Computed values

DFT-HSE06 gives Co4Cr2O9 in Pbcn a theoretical lowest direct bandgap of 3.10 eV.

DFT-r2SCAN predicts that Y3Mg3Ir2Pd in P-62m has a shear modulus μ of 33.7 GPa, a Young's modulus of elasticity of 90.1 GPa, a ν of 0.34, a crystal density of 7.38 g/cm³, a B of 91.4 GPa and a universal elastic anisotropy (A_U) of 0.34.

DFT-r2SCAN gives Hf4CNS2 in P-3m1 a formation energy from the elements of -1.57 eV/atom.

DFT-r2SCAN gives Cs2H6TeO6Cl2 in P21/c a phonon cut-off frequency ν_max of 3487 1/cm, a frequency of the highest longitudinal optical (LO) mode at the Γ point of 3487 1/cm, an average phonon frequency ⟨ω⟩ of 758 1/cm, a Θ_D from the first moment of the phonon DOS of 1454 K, a widest phononic band gap of 2164 1/cm and a phonon zero-point energy E_ZP of 140.9 meV per atom.

DFT-HSE06 gives Ga at the Hg position in Mg2CdHgTe4 in P3m1 (1 of 4 replaced) (remark: doubtful) a theoretical largest E_g near the Fermi energy of 0.834 eV, a total spin magnetic moment of the cell of 0.500 μ_B and a maximum atom-resolved spin moment of 0.121 μ_B.

r2SCAN+U+rVV10 gives V2Te2O7F2 in P-1 (remark: without LO-TO splitting) an ω_max(Γ) of 981 1/cm.

r2SCAN with HSE06 band edges gives an O vacancy defect in Ca2PdO4 in Pbam (Wyckoff 4g, x = 0.21, y = 0.05, z = 0, equilibrium with the decomposition phases) (remark: further charges may be stable) a formation energy (E_F = E_g/2) of 2.00 eV.

DD-RSH-CAM gives Si at the Zr position in HfZrO4 in Cmmm a luminescence band width at 300 K for capture of an electron by the defect with charge +1 of 0.80 eV.

DFT-PBEsol gives ScPd2Sb in Fm-3m (remark: without LO-TO splitting) an ω_max(Γ) of 195 1/cm.

DFT-r2SCAN predicts that Li13W15N28 in P-3 has an atomic volume of 9.5 Å³/atom.

r2SCAN+U predicts that rock-salt CrN in Fm-3m has a net magnetization of 0.00 μB/atom.

PBEsol+DMFT gives La2NiCuGe2 in P-6m2 a largest screened d-shell local moment in the paramagnetic phase of 0.071 μ_B, a maximum equal-time d-shell moment of 1.021 μ_B and a quasiparticle mass enhancement 1/Z of 1.113.

r2SCAN+rVV10 gives Mo2C8O2NCl4 in Amm2 (remark: the magnetic order is undecided) a net magnetization of 0.02 μB/atom.

r2SCAN+rVV10 predicts that K3TlCl6 in P21/c has a ⟨V_Bader⟩(K) of 21.3 Å^3, a ⟨V_Bader⟩(Tl) of 17.5 Å^3 and a ⟨V_Bader⟩(Cl) of 35.3 Å^3.

B1WC predicts that RbNaMg2P2 in P4mm has a theoretical band-gap energy of 2.05 eV.

HISS predicts that Pb3ZnSe4 in I-42m (using the Hg3ZnSe4 cell parameters) has a theoretical band-gap energy of 0.27 eV.

DFT-r2SCAN predicts that Y2In3Sn3 in Pmmm has a plasma energy of 6.36 eV, an RMS Fermi velocity of 9.45 ×10⁵ m/s, a bulk resistivity × electron mean free path of 12.3 ×10⁻¹⁶ Ω m², a smallest intraband plasma frequency of 6.33 eV, a highest plasma frequency ω_p in any direction of 6.40 eV and a resistivity × MFP along the best axis of 12.2 ×10⁻¹⁶ Ω m².

DFT-r2SCAN predicts that TaNi2Si2 in I4/mmm has a DOS within ~0.2 eV of E_F of 0.459 states/eV per atom, an orientationally averaged unscreened plasma frequency of 4.056 eV, an ab-plane unscreened plasma frequency of 3.771 eV, an intraband plasma energy for polarisation parallel to the c axis of 4.572 eV, a direction-averaged resistivity scaling figure of merit (ρ_0λ) of 13.64 10⁻¹⁶ Ω m² and a ρλ perpendicular to the c-axis of 14.71 10⁻¹⁶ Ω m².

DFT-r2SCAN gives the (100) face of FeO(O2) in Imma a specific surface energy of 0.24 J/m².

DFT-r2SCAN predicts that rocksalt AlN has an atomic volume of 8.2 Å³/atom. Experimentally, AlN (P63mc) has a volume of 10.43 Å³/atom (diffraction).

DFT-HSE06 gives Ga on Ge's site next to interstitial O in diamond-cubic Ge in Fd-3m (remark: at or just beyond a band edge in HSE06) a (+/−) defect level above the top of the valence band of -0.09 eV and a (+/−) defect level below the bottom of the conduction band of 0.84 eV.

HSE06, with r2SCAN's spin-orbit correction predicts that Ba2TeF2 in I4/mmm has a theoretical absorber energy bandgap (E_g) in the photodiode of 2.93 eV.

SevenNet-l3i5 (machine-learned potential) predicts that WSi3O8 in Immm has a wavenumber of the lowest-lying optical phonon at the Brillouin zone centre (negative if imaginary) of -156.3 1/cm.

the RPA on formation and cohesion (on r2SCAN's orbitals) gives W2FeB2 in P4/mbm a RPA energy of formation ΔE_f of -0.34 eV/atom and a RPA atomization energy per atom of 6.79 eV/atom.

DFT-r2SCAN gives Tb2CuGe4O12 in P-1 a K_0 of 103 GPa.

HISS gives TaW3Cu2 in Cmmm (+3% axial strain along [010] at fixed cross-section) a DOS within ~0.2 eV of E_F of 0.578 states/eV per atom, an elastic strain energy of 15.23 meV per atom and a uniaxial stress (tension positive) of 10.56 GPa.

MVS predicts that Ga3P2Bi in P3m1 has a DOS within ~0.2 eV of E_F of 0.035 states/eV per atom.

r2SCAN+rVV10 predicts that Li2Tl2USe4 in C2/m has an E_hull of 0.0 meV per atom, an energy of cohesion of 3.92 eV/atom, a crystal density of 7.00 g/cm³ and a formation energy E_f calculated with spin–orbit coupling (SOC) of -1.135 eV/atom.

r2SCAN + SOC predicts that NaAlSbH in R-3m has an energy separation of the spin-split valence bands of 0.00 meV, a linear spin-splitting coefficient for holes of 0.00 eV Å, a CB spin splitting of 0.00 meV and a coefficient α of the linear-in-k spin splitting in the conduction band of 0.00 eV Å.

DFT-r2SCAN predicts that YNi4In in F-43m has a temperature coefficient of resistance (TCR) at 300 K of 0.36 % per K, a ρ(77 K) of 3.8 μΩ-cm, a 8 nm wire resistivity at 300 K along the best of three axes of 40 μΩ-cm, a current-weighted average electron MFP ⟨ℓ⟩ at 300 K of 5.8 nm, a τ_Drude (300 K) of 19 fs and an electronic thermal conductivity from the Wiedemann–Franz law at 300 K of 29 W m⁻¹ K⁻¹.

DFT-r2SCAN gives YPS4 in I41/acd a d_NN(P–S) of 2.03 angstrom and a d_NN(Y–S) of 2.82 angstrom.

r2SCAN+rVV10 gives ScGeSbTe4 in Pnma a κ_lat along the a axis at 300 K from the phonon Boltzmann equation in r2SCAN of 0.41 W m⁻¹ K⁻¹, a lattice contribution to the thermal conductivity along b at 300 K (Boltzmann transport, r2SCAN meta-GGA) of 2.23 W m⁻¹ K⁻¹, a phonon thermal conductivity along the c axis at 300 K from r2SCAN Boltzmann transport calculations of 0.35 W m⁻¹ K⁻¹, a cutoff MFP giving half of the total lattice thermal conductivity at 300 K by the BTE with the r2SCAN meta-GGA of 8.8 nm, a direction-averaged phonon thermal conductivity of the isotopically pure crystal at 300 K from the Boltzmann transport equation with r2SCAN of 1.01 W m⁻¹ K⁻¹ and a four-phonon contribution to the total scattering rate of heat-carrying phonons at 300 K (BTE, r2SCAN) of 13.0 %.